First-principles data

| compound | symmetry | case | experimental value | method | remark | result |
|---|---|---|---|---|---|---|
| Ba4SbAsO | I4mm | - | - | r²SCAN+rVV10 | - | K0 39 GPa |
| orthorhombic Y7Ir2Se2 | Imm2, no. 44 | - | - | r²SCAN | - | real part of the relative permittivity at 633 nm 1.2; imaginary part of the relative permittivity at 633 nm 12 |
| cubic ZrRuCoGa | F-43m, no. 216 | - | - | HSE | doubtful | theoretical Eg 0.4 eV |
| triclinic NaFe2Mo3O12 | P-1, no. 2 | - | - | r²SCAN+U, with HSE06's ε∞ | - | low-frequency dielectric constant 10 |
| orthorhombic Fr2NaInBi2 | Ibam, no. 72 | - | - | r²SCAN+rVV10 | - | hull distance 0.0 meV atom⁻¹; mass density 6.66 g/cm^3; ΔEf with SOC -0.534 eV per atom; D(EF) with spin-orbit interaction 0.009 per eV per atom |
| orthorhombic TiRuSb | Pnma, no. 62 | - | - | r²SCAN | - | Fermi-level DOS projected onto Ti 3d orbitals (per eV per Ti atom) 0.89; Fermi-level DOS projected onto Ru 4d orbitals (per eV per Ru atom) 0.75; Fermi-level DOS projected onto Sb 5s orbitals (per eV per Sb atom) 0.011; Fermi-level DOS projected onto Sb 5p orbitals (per eV per Sb atom) 0.20 |
| kalsilite (KAlSiO4) | P63, no. 173 | - | - | r²SCAN | - | mean atoms-in-molecules (AIM) basin volume for K 19.7 Å^3; mean atoms-in-molecules (AIM) basin volume for Al 3.5 Å^3; mean atoms-in-molecules (AIM) basin volume for Si 2.7 Å^3; mean atoms-in-molecules (AIM) basin volume for O 18.2 Å^3 |
| KZn2(HPO4)(PO4) | P-1 | - | - | r²SCAN | - | 24 component of the elastic stiffness tensor in Voigt notation 5.8 GPa; 25 component of the elastic stiffness tensor in Voigt notation -1.7 GPa; 26 component of the elastic stiffness tensor in Voigt notation 5.8 GPa; 34 component of the elastic stiffness tensor in Voigt notation 2.2 GPa; 35 component of the elastic stiffness tensor in Voigt notation 3.5 GPa; 36 component of the elastic stiffness tensor in Voigt notation 0.9 GPa |
| melt-quenched amorphous Si0.9Zr0.1O1.455N0.364 | - | - | - | r²SCAN+rVV10 | a learned potential made the glass | Cahill-Watson-Pohl minimum thermal conductivity at T = 300 K 1.1 W/m·K; Cahill–Pohl κ_min(T → ∞) 1.4 W/m·K; longitudinal elastic wave speed 6.42 km s⁻¹; transverse elastic wave velocity 3.75 km s⁻¹ |
| monoclinic FrCaAsO4 | P21/m, no. 11 | - | - | r²SCAN | - | avg. Bader charge (Fr) 0.90 e; avg. Bader charge (Ca) 1.63 e; avg. Bader charge (As) 2.73 e; avg. Bader charge (O) -1.32 e |
| triclinic BaBi6O4(PO4)4 | P-1, no. 2 | - | - | r²SCAN | - | 44 component of the elastic stiffness tensor in Voigt notation 46.5 GPa; 55 component of the elastic stiffness tensor in Voigt notation 39.6 GPa; 66 component of the elastic stiffness tensor in Voigt notation 29.2 GPa; 14 component of the elastic stiffness tensor in Voigt notation 5.2 GPa; 15 component of the elastic stiffness tensor in Voigt notation -22.6 GPa; 16 component of the elastic stiffness tensor in Voigt notation -3.1 GPa |
| stillwellite-type LaSiBO5 | P31, no. 144 | - | - | r²SCAN | - | NLO coefficient d_powder 0.67 pm/V; max. d_SHG (all polarizations parallel) 0.97 pm/V; Miller coefficient 0.057 pm/V |
| monoclinic WO3 | P21/c | - | band gap 2.7 eV (indirect) | evGW0 | - | theoretical Eg 3.3 eV |
| orthorhombic Hf | Fmm2, no. 42 | - | - | r²SCAN | - | N(EF) 1.23 per eV per atom |
| WC | P63/mmc | - | WC (P-6m2): volume 10.38 Å³/atom (diffraction) | MACE-MPA-0 (machine-learned potential) | - | cell volume per atom 10 Å^3/atom |
| RaCd2P2 | P-3m1 | - | - | r²SCAN+rVV10 | - | G-modulus 34 GPa; elastic modulus 85 GPa |
| tetragonal Ti2IrPd2 | I4/mmm, no. 139 | - | - | r²SCAN | - | mass density 11.04 g/cm^3; energy relative to competing phases 24 meV atom⁻¹; E_coh per atom 5.67 eV per atom; DOS at the Fermi level 0.59 per eV per atom |
| monoclinic Sr2O(SO4) | C2/m, no. 12 | - | - | r²SCAN | - | cell volume per atom 15 Å^3/atom |
| monoclinic AgCuIn2Te2Se2 | C2, no. 5 | (110) surface, top layer Cu, then Se, from the bulk band edges | - | r²SCAN+rVV10 | - | conduction band minimum below the vacuum level 5.0 eV |
| rhombohedral NaYSe2 | R-3m, no. 166 | - | - | r²SCAN+rVV10 | - | K0 44 GPa |
| monoclinic ordered Mg0.5Cd0.5Te0.25Se0.75 | C2, no. 5 | Mg vacancy defect | - | DD-RSH-CAM | further charges may be stable | (-/2-) defect level above the top of the valence band 1.54 eV; (-/2-) defect level below the bottom of the conduction band 1.47 eV |
| monoclinic Rb3RhF7 | Cm, no. 8 | - | - | r²SCAN | - | hull distance 39 meV atom⁻¹; E_coh per atom 3.76 eV per atom; mass density 3.89 g/cm^3 |
| monoclinic ordered In0.5Al0.5N | Pm, no. 6 | - | In0.5Al0.5N (alloy, wurtzite, P63mc): optical gap 2.56 eV (film, sputtered on sapphire, degenerate n-type 10^20-10^21 cm-3, Burstein-Moss shifted) | optPBE-vdW | - | theoretical largest gap near EF 1.015 eV; theoretical E_LUMO − E_HOMO 1.015 eV |
| TmZn2 | Imma | - | - | r²SCAN | - | bare Drude plasma energy 4.51 eV; minimum unscreened ħω_p over polarizations 4.00 eV; energy of the lowest plasmon mode 13.63 eV; −ε1/ε2 at 633 nm 0.65; solar absorptance αs (opaque) 37 %; daylight transmittance of a 10 nm film 38 % |